DFT results

| formula | symmetry | system | method | remark | result | observed |
|---|---|---|---|---|---|---|
| monoclinic Tl5BiS4 | C2/m, no. 12 | - | DFT-HSE06 | - | calculated minimum vertical gap between the valence and conduction bands 1.05 eV; calculated SOC-corrected band gap 0.68 eV; calculated SOC-corrected minimum direct gap 0.75 eV | - |
| orthorhombic Cu2NiTe4 | Imma, no. 74 | - | DFT-r2SCAN | - | ρλ along the worst axis 15.9 ×10⁻¹⁶ Ω m²; charge-current spin polarization Pj 9 % | - |
| monoclinic La3Cu2Al4 | C2/m, no. 12 | - | DFT-r2SCAN | - | electric field gradient Vzz at Cu 1.62 ×10²¹ V/m²; electric field gradient asymmetry η at the copper nucleus 0.15; Cu quadrupolar coupling constant CQ (absolute value) 8.61 MHz; highest Cu NQR frequency 4.32 MHz | - |
| trigonal elemental selenium | - | ε_biax = +1.5% in the (0001) plane | rev-vdW-DF2 | without LO-TO splitting | highest-frequency Γ mode without LO–TO splitting 200 cm-1 | unstrained Se (trigonal selenium, P3121): highest zone-centre phonon 237 cm⁻¹ (single crystal, A1, Raman) |
| (10-11)-oriented rhombohedral BaMo2(PO4)3 surface | R-3c, no. 167 | outermost layer O, subsurface 2 O and, on the other side, outermost layer Mo, subsurface O | DFT-r2SCAN | - | average surface formation energy 1.14 J/m2; average tensile surface stress (τ11 + τ22)/2 -0.4 N/m | - |
| monoclinic AgAuSe | C2/m, no. 12 | - | DFT-r2SCAN | - | theoretical density 9.63 g/cm3; decomposition energy (negative if stable) 8 meV atom⁻¹; E_coh 3.06 eV per atom | - |
| tetragonal Ca2BeN2 | I4/mmm, no. 139 | - | DFT-HSE06 | - | calculated minimum vertical gap between the valence and conduction bands 2.08 eV | - |
| trigonal HfTa2Cr8Al | P3m1, no. 156 | - | DFT-r2SCAN | - | modulus of rigidity 84.7 GPa; elastic modulus 226 GPa; Poisson ratio (ν) 0.33; theoretical density 9.98 g/cm3; K 228 GPa; elastic anisotropy (universal index) 0.06 | - |
| HoTi2Ga4 | I4/mmm | - | DFT-r2SCAN | - | atomic volume 18 Å^3/atom | - |
| Sc3VRu4 | P4/mmm | - | DFT-r2SCAN | - | bulk modulus K 176 GPa | - |
| tetragonal La2CaAl | P4/mmm, no. 123 | - | DFT-HSE06 | - | density of states N(E) averaged over approximately EF ± 0.2 eV 1.006 states/eV per atom; mean Fermi velocity ⟨vF⟩ 2.392 10⁵ m/s | - |
| Ti(0001) (P63/mmc) with a CaF2(111) (Fm-3m) overlayer | - | - | r2SCAN+rVV10 | this method missed its lab check | out-of-plane static dielectric constant of the film 6.90 | - |
| orthorhombic Y2CrMnC4 | Pmn21, no. 31 | - | DFT-r2SCAN | - | net magnetization 0.0 Bohr magnetons per atom | - |
| monoclinic magnesium pyrovanadate | C2/c, no. 15 | - | DFT-r2SCAN | - | vibrational free energy at 50 K 77 meV atom⁻¹; vibrational free energy at 100 K 76 meV atom⁻¹; vibrational free energy at 200 K 68 meV atom⁻¹; vibrational free energy at 298 K 52 meV atom⁻¹; vibrational free energy at 600 K -28 meV atom⁻¹; vibrational free energy at 1000 K -188 meV atom⁻¹ | - |
| orthorhombic manganese monouranate | Imma, no. 74 | - | derived from displacements and Berry phases for the dielectric response (r2SCAN+U) | - | lowest polar phonon frequency 161 cm-1 | - |
| CsRb2Mo3F12 | R-3m | - | DFT-HSE06 | - | max. abs. magnetic moment per Mo atom (within atomic spheres) 1.69 μB | - |
| cubic NiRhPdGa | F-43m, no. 216 | - | DFT-r2SCAN | - | unscreened intraband plasma energy 4.37 eV; lowest plasmon frequency 16.66 eV; solar absorptance at zero transmittance 41 %; luminous transmittance T_lum for a 10 nm thin film 18 %; avg. Im ε_inter for λ from 800 to 2500 nm 29 | - |
| rock-salt indium(III) nitride | Fm-3m, no. 225 | - | DFT-r2SCAN | - | atomic volume 13 Å^3/atom | InN (P63mc): volume 15.39 Å³/atom (diffraction) |
| rhombohedral MgZnTi2O6 | R3, no. 146 | - | DFT-r2SCAN | - | separation between the self-trapped electron level and the bottom of the conduction band 1.44 eV; energy gain on self-trapping of an excess electron 0.58 eV; self-trapping energy of a metal- or metalloid-centered electron polaron 0.58 eV | - |
| CuAlSe2(110) (I-42d) on AlAs(110) (F-43m) | - | - | r2SCAN+rVV10 with HSE06 band edges | - | valence band offset of CuAlSe2 with respect to AlAs -0.22 eV | - |
| Pd2Si | P-62m | -2% biaxial strain in the (11-20) plane | DFT-r2SCAN | - | strain along the (11-20) plane normal 3.088 % | - |
| tetragonal TiVCrMn | P4mm, no. 99 | - | DFT-r2SCAN | - | number of electrons in occupied 3d states per Mn atom 5.8; occupied Mn 3d band center relative to the Fermi level -2.29 eV | - |
| K(110) bonded to NaTaO3(010) | - | - | r2SCAN+rVV10 | - | interfacial separation 1.82 Å | - |
| CaFe2O4-type strontium indium oxide | - | Mg at the In position (Mg_In), 4c lattice site at (0.07, 0.25, 0.39) in reduced coordinates | r2SCAN with HSE06 band edges | - | zero-phonon line energy E_ZPL for capture of an electron by the defect with charge 0 2.39 eV; lattice reorganization energy λ (e⁻ capture, initial q = 0) 1.21 eV; mean phonon energy Eph for capture of an electron by the 0 charge state 52 meV; lower bound to the Huang-Rhys S factor for electron capture at a centre in charge state 0 23.1; classical barrier for nonradiative electron capture in the 0 charge state 0.29 eV; PL peak position for radiative electron capture by the 0 charge state 1.19 eV | - |
| ScRh/β-Ga2O3(-201) interface | - | - | DFT-r2SCAN | - | interface energy per unit area -1.63 J/m2 | - |
| (0001)-oriented hexagonal GdPdZn surface | P-62m, no. 189 | outermost layer Pd2Zn3, subsurface Gd3Pd | DFT-r2SCAN | - | WF 4.1 eV | - |
| NiC2O4 | P21/c | - | Boltzmann equation in r2SCAN+U | without scattering by spins | κL,max/κL,min at 300 K from the r²SCAN+U phonon BTE 2.59; r2SCAN+U BTE phonon thermal conductivity κph in the direction of poorest heat conduction at 300 K 5.07 W/m-K; average lattice thermal conductivity at 300 K (r2SCAN+U) 8.10 W/m-K | - |
| monoclinic copper(II) tetrachlorogallate | P21/c, no. 14 | - | r2SCAN+U+rVV10 | - | chlorine 3p band centre (filled states only, valence band top at zero) -1.57 eV | - |
| orthorhombic dysprosium sesquisulfide | Pnma, no. 62 | - | DFT-r2SCAN | - | root-mean-square displacement of dysprosium atoms along a at 298 K 0.085 Å; rms displacement of Dy along the b axis at 298 K 0.072 Å; u_rms of Dy along c at 298 K 0.084 Å; root-mean-square displacement of sulfur atoms along a at 298 K 0.083 Å; rms displacement of S along the b axis at 298 K 0.081 Å; u_rms of S along c at 298 K 0.082 Å | - |
| LaAsS3 | Pna21 | - | r2SCANh | - | atomic volume 24 Å^3/atom | - |
| MgBeSe2 | I-42d | Be on Mg's site, in the growth that favours it most | r2SCAN with HSE06 band edges | - | formation energy ΔEf with the Fermi level at the center of the bandgap 0.30 eV | - |
| tetragonal CaScS2F | P4/nmm, no. 129 | temp. 300 K | DFT-r2SCAN | - | cubic anharmonic force as a percentage of the harmonic force at classical thermal displacements 19; % of heat-carrying phonon scattering from 4ph processes 10; coherences' conductivity κC as a percentage of total lattice thermal conductivity 4 | - |